Calculated properties

Task: estimate the r²SCAN result for monoclinic Y4COS2 (P2/m).
Answer: bare intraband plasma frequency ħω_p 3.95 eV, smallest eigenvalue of the unscreened plasma frequency tensor 3.73 eV, lowest-energy plasmon 2.00 eV, transparency window width above the plasmon energy 0.00 eV, plasmonic quality factor −ε1/ε2 at 633 nm 0.07 and solar energy absorption of an opaque layer 54 %

Task: estimate the r2SCAN+U result for monoclinic potassium thallium neptunium bromide KTl2NpBr6 (P2_1/c).
Answer: K 3p PDOS per atom integrated over occupied states 6.0, band center ε_3p − E_VBM of occupied K states -13.16 eV, Tl 6s PDOS per atom integrated over occupied states 2.0, band center ε_6s − E_VBM of occupied Tl states -4.26 eV, Tl 6p PDOS per atom integrated over occupied states 0.7 and Np 6d PDOS per atom integrated over occupied states 1.7

Task: estimate the r²SCAN result for tetragonal zirconium titanium zinc nitride ZrTi2ZnN (P4/mmm).
Answer: principal EFG component Vzz at the Zr site -11.0 ×10²¹ V/m², Zr-site field-gradient asymmetry parameter 0.00, magnitude of the Zr quadrupole coupling constant 46.9 MHz, Zr NQR frequency ν_NQR (highest line) 14.1 MHz, principal EFG component Vzz at the Ti site -9.50 ×10²¹ V/m² and Ti-site field-gradient asymmetry parameter 0.21

Q: What does r2SCAN+U give for Ba2CoNbO6 (I4/mmm)?
A: The energy offset ΔE to the next same-spin valence band is 0.00 eV.

Q: What does r²SCAN give for orthorhombic lanthanum gallium aluminum silicide La2GaAl4Si (Amm2)?
A: The ΔHf is -0.5 eV atom⁻¹.

Task: estimate the r²SCAN result for Pd4Cu4Au (I4/mmm).
Answer: bulk modulus B 171 GPa

Task: estimate the r2SCAN+U result for orthorhombic CoTe2O5 (Pnma).
Answer: ΔHf -1.2 eV atom⁻¹

As measured, C3H6N10O3 (P1) at ambient pressure has a volume of 9.53 Å³/atom (296 K, diffraction).
Q: What does MACE-MPA-0+D3(BJ) (machine-learned potential) give for C3H6N10O3 (P1) (at 6 GPa)?
A: The cell volume per atom is 9 A^3/atom.

Task: estimate the SCAN+rVV10 result for elpasolite caesium silver bismuth chloride.
Answer: calculated direct band gap 3.004 eV

Q: What does r²SCAN give for NZP-type CdZr4(PO4)6?
A: The stiffness matrix element C15 is -0.3 GPa.

Task: estimate the r2SCAN+rVV10 result for trigonal rubidium lithium tin fluoride RbLiSnF6 (P-31c).
Answer: ΔHf -3.0 eV atom⁻¹

Task: estimate the r²SCAN result for tetragonal NiRhPt2 intermetallic (P4/mmm).
Answer: cell volume per atom 14 A^3/atom

Task: estimate the r²SCAN result for cubic Sc2PdAl intermetallic (Fm-3m).
Answer: electronic density of states at the Fermi level N(EF) 0.57 per eV per atom

Q: What does HSE06 + spin-orbit coupling give for the Zn0.75Cd0.25S0.8125Te0.1875/Al0.875Ga0.125As0.9375Sb0.0625 interface, coherently strained to (110)-oriented GaAs (remark: this method failed a lab check: barrier for electrons)?
A: The electron barrier from Zn0.75Cd0.25S0.8125Te0.1875 into Al0.875Ga0.125As0.9375Sb0.0625 is 0.373 eV.

Task: estimate the LDA result for tetragonal KRbRuO2Cl4 (I-4m2).
Answer: ⟨ε∞⟩ 3.167 and directionally averaged long-wavelength refractive index 1.780

Task: estimate the r²SCAN result for trigonal rhodium selenide Rh2Se3 (P-31c).
Answer: plasma frequency ωp 1.40 eV, r.m.s. Fermi speed 2.27 ×10⁵ m/s, product of resistivity and mean free path 63.8 ×10⁻¹⁶ Ω m², minimum unscreened plasma frequency 1.21 eV, highest plasma frequency ωp in any direction 1.71 eV and resistivity × MFP along the best axis 47.8 ×10⁻¹⁶ Ω m²

Task: estimate the r²SCAN result for tetragonal Ru4Ir5 intermetallic (I4/mmm).
Answer: density 18.14 g/cm³, energy relative to competing phases 26 meV per atom, cohesive energy per atom 6.76 eV atom⁻¹ and DOS at the Fermi level 0.87 per eV per atom

Q: What does PET-OMat-S (machine-learned potential) give for Gd2Si2O7 (C2/m) (at 20 GPa) (remark: without LO-TO splitting)?
A: The ω_max(Γ) is 1052 1/cm.

Q: What does r²SCAN give for an interstitial H atom paired with a Ge-on-Al substitution in wurtzite aluminium nitride (P6_3mc)?
A: The metastable (1+/2+) level relative to the valence band maximum is 2.86 eV, the metastable (0/1+) level relative to the valence band maximum is 1.27 eV, the metastable (1-/0) level relative to the valence band maximum is 4.85 eV and the metastable (2-/1-) level relative to the valence band maximum is 4.16 eV.

Task: estimate the r²SCAN result for monoclinic calcium rhodium arsenide Ca2Rh3As2 (C2/m).
Answer: electronic density of states at the Fermi level N(EF) 0.59 per eV per atom

Q: What does r²SCAN give for the (01-15) facet of rhombohedral gallium hafnium nitride Ga2Hf5N3 (R-3m)?
A: The workfunction is 3.6 eV.

Q: What does r²SCAN give for tetragonal strontium palladium gold nitride Sr2PdAuN (P4/mmm)?
A: The first-neighbor distance r(Pd–N) is 1.98 Å, the first-neighbor distance r(Sr–N) is 2.64 Å and the first-neighbor distance r(Sr–Au) is 3.30 Å.

Task: estimate the PET-OMAD-S (machine-learned potential) result for WV2Ru5 (Fmm2).
Answer: lowest Γ-point phonon frequency excluding acoustic modes (imaginary reported as negative) 96.77 1/cm

Q: What does r2SCAN + spin-orbit coupling give for holes in the valence band of tetragonal BaZnBi2 intermetallic (I4/mmm) (remark: The undoped crystal's own electrons and holes change the coefficient by 10 μV/K or more up to 10²⁰ per cm³ at 300 K, up to 10²¹ at 600 K and up to 10²¹ at 900 K, and the second set's often at heavier doping and lower temperature too. Those values, of which some even have their sign reversed, hang on the overlap, and on giving electrons and holes the same relaxation time. r2SCAN can close a real gap. HSE06 gives these bands no gap)?
A: The (PF/τ)_max (300 K) is 16 ×10¹⁰ W/(m K² s), the (PF/τ)_max (600 K) is 24 ×10¹⁰ W/(m K² s) and the (PF/τ)_max (900 K) is 15 ×10¹⁰ W/(m K² s).